* InN in Cmc21: PBEsol cell length a 3.539 Å, unit-cell edge length b 6.128 Å, c lattice constant 5.716 Å, mass per unit volume 6.902 g/cm^3, avg. NN distance r_NN 2.157 Å, mean interatomic distance between indium and its 4 nearest neighbouring atoms 2.159 Å; vs observed: InN (P63mc): density = 6.88 g/cm³
* Cd2MgTe3 in P3m1: PBEsol cell length a 4.584 Å, c lattice constant 11.19 Å, mass per unit volume 5.153 g/cm^3, avg. NN distance r_NN 2.799 Å
* GeSSe in P3m1, -1.5% uniaxial strain along [0001]: r2SCAN+D3(BJ) cell length a 3.506 Å, c lattice constant 5.904 Å, mass per unit volume 4.854 g/cm^3, avg. NN distance r_NN 2.466 Å, minimum distance from Se to its nearest neighbors 2.517 Å, longest Se bond length in the first coordination shell 2.517 Å; vs observed: unstrained GeSSe (β): density = 3.6 g/cm³ (phase obtained by shock compression)
* Ge in P-3m1, Ga_Ge center, 1 in 36: PBEsol cell length a 4.002 Å, c lattice constant 6.598 Å, mean dopant-site bond length (CN = 4) 2.439 Å, ΔV_atom/V_atom -0.806 %
* Li3Sb in Fm-3m, -0.5% uniaxial strain along [111]: r2SCAN cell length a 6.521 Å, mass per unit volume 3.415 g/cm^3, avg. NN distance r_NN 2.813 Å, minimum distance from Li to its nearest neighbors 2.813 Å, longest Li bond length in the first coordination shell 2.827 Å, average lateral strain 0.009 %; vs observed: unstrained Li3Sb (β, BiF3 type, Fm-3m): density = 3.34 g/cm³ (X-ray density); unstrained Li3Sb (β, cubic, Fm-3m): a = 6.559 Å (high-temperature phase)
* ordered In0.5Ga0.5N in R-3m, +2% uniaxial strain along [0001]: PBEsol cell length a 3.122 Å, c lattice constant 15.74 Å, mass per unit volume 7.971 g/cm^3, avg. NN distance r_NN 2.195 Å, minimum distance from In to its nearest neighbors 2.303 Å, longest In bond length in the first coordination shell 2.303 Å
* ZnHg2Cd2Te5 in R3m, +1.5% biaxial strain in the (0001) plane: PBE cell length a 4.700 Å, c lattice constant 56.16 Å, mass per unit volume 6.165 g/cm^3, avg. NN distance r_NN 2.827 Å, minimum distance from Cd to its nearest neighbors 2.867 Å, longest Cd bond length in the first coordination shell 2.876 Å
* B2PSb in P-4m2, at 2 GPa: PBEsol cell length a 3.415 Å, c lattice constant 4.896 Å, mass per unit volume 5.071 g/cm^3, avg. NN distance r_NN 2.055 Å, minimum distance from Sb to its nearest neighbors 2.208 Å, longest Sb bond length in the first coordination shell 2.208 Å
* La2SrO4 in Cmcm: PBE cell length a 3.579 Å, unit-cell edge length b 11.94 Å, c lattice constant 11.58 Å, mass per unit volume 5.764 g/cm^3, avg. NN distance r_NN 2.423 Å, mean interatomic distance between strontium and its 2 nearest neighbouring atoms 2.460 Å
* Bi2TeI in R-3m: r2SCAN+D3(BJ) cell length a 4.385 Å, c lattice constant 55.14 Å; vs observed: a = 4.38 Å (XRD)
* gamma-AlTi in P4/mmm: PBE cell length a 2.826 Å, c lattice constant 4.066 Å, mass per unit volume 3.828 g/cm^3, avg. NN distance r_NN 2.826 Å, shortest interatomic contact 2.826 Å; vs observed: AlTi (tetragonal P4/mmm): a = 2.826, c = 4.074 Å (phase in multiphase Dy-doped Ti-Al alloy, XRD Rietveld refinement); AlTi (γ, L1_0, P4/mmm): density = 3.837 g/cm³
* hexagonal WC in P-6m2: PBEsol cell length a 2.901 Å, c lattice constant 2.831 Å, mass per unit volume 15.76 g/cm^3, avg. NN distance r_NN 2.193 Å; vs observed: a = 2.906, c = 2.838 Å (hexagonal, X-ray diffraction), density = 15.7 g/cm³ (simple hexagonal)